DFT results

DFT-PBEsol predicts that SrZn₂Sb₂ (P3̄m1) has a unit-cell parameter a of 4.481 Å, a c of 7.609 Å, a crystallographic density Dx of 5.797 g/cm^3 and a mean nearest-neighbour distance of 2.810 Å. Measurements on it find a = 4.503, c = 7.721 Å (polycrystal).
r2SCAN+U predicts that cobalt(II) orthosilicate (Co₂SiO₄) (Pnma) has a calculated min. direct gap of 3.05 eV.
PET-OMat-S (machine-learned potential) gives GaAl₃N₄ (P3m1) an orientation-averaged phonon thermal conductivity at room temperature of 136.2 W/(m·K), a lattice thermal conductivity perpendicular to the c axis at room temperature of 168.4 W/(m·K), a lattice thermal conductivity parallel to c (300 K) of 71.63 W/(m·K) and a lattice thermal conductivity (κxx + κyy + κzz)/3 at room temperature with one isotope per element of 141.4 W/(m·K).
r2SCAN+U predicts that dipotassium tetratungstate (K₂W₄O₁₃) (Fmm2) has a crystallographic density Dx of 6.87 g/cm^3 and an E_compound − E_competing phases of 75 meV per atom.